compound  symmetry  case  functional  remark  theoretical band gap [eV]  expt.
Na2SrS2  P-3m1  -  PBEsol  -  2.86  -
NaCuSn2  Cmcm  -  r2SCAN  -  0.00  -
GdHPo  P-6m2  -  HSE06  -  2.15  -
InS  F-43m  -  optB88-vdW  -  0.00  InS (orthorhombic, Pnnm): band gap 2.07 eV (4.2 K)
Sc2Zr  Cmcm  -  r2SCAN  -  0.00  -
V3Ru  Fm-3m  (110) surface, 6.3 Å film  HSE06  -  0.00  -
Zr2ON2  Cm  -  HSE06  -  2.68  -
γ′-GaSe  R-3m  external pressure of 3 GPa  LDA+SOC  -  0.62  GaSe (P-6m2) at ambient pressure: band gap 1.99 eV (band-edge photoluminescence peak)
NaCdI3  R-3  -  HSE06  -  3.29  -
Ba2SrO3  P-3m1  -  evGW0@r2SCAN  -  4.05  -
C13H12ClN3O3  Cc  -  r2SCAN+rVV10  -  2.56  -
Y5GaS9  P-1  -  HSE06  -  2.82  -
Mn5Al6  Immm  -  HSE06  -  0.00  -
Na2TlGaPo4  I-4  -  HSE06+D3  without spin-orbit coupling  0.70  -
CaBiO2Cl  P21/m  (010) surface, 8.2 Å film  r2SCAN+D4+SOC  -  3.46  -
YCuSeS  P3m1  -  r2SCAN  -  1.50  -
Fe2Mo  P63/mmc  (10-10) surface, 4.0-Å-thick slab  HSE06  -  0.00  -
Nb2WMo4  Fmm2  at 4 GPa  MS-PBEl  -  0.00  -
MnCr2CuN  P4/mmm  -  PBEsol  -  0.00  -
Cu2SiSe3  Cc  -  HSE06  -  1.42  -
CuGaSTe  I212121  using the CuAlSTe cell parameters  HSE06  -  1.36  -
Na3DyBr6  R3  -  r2SCAN+rVV10  4f levels left out  5.01  -
Ag3Ga4  P-1  -  r2SCAN  -  0.00  -
InBiTa2O8  P-1  +0.8% biaxial strain in the (001) plane  optB88-vdW  -  3.13  -
Ca3AgAl8  R3m  -  r2SCAN  -  0.00  -
Y7BiMn8Te8O48  P-1  -  r2SCAN+U  -  1.59  -
PtAg3Zn4  P4/mmm  -  PBEsol  -  0.00  -
VI3  C2/c  -  HSE06  -  1.66  VI3 (phase not stated): band gap 0.7 eV (bulk)
Cr2TiW2N5  P3m1  P3m1 atomic arrangement with 5% mixed pairs  r2SCAN  -  0.00  -
MnV4O12  P1  -  r2SCAN+U  -  1.94  -
Rb3Ag2GaS4  P21/c  -  r2SCAN+rVV10  -  2.37  -
Cu5Au4Al  P-1  -  r2SCAN  -  0.00  -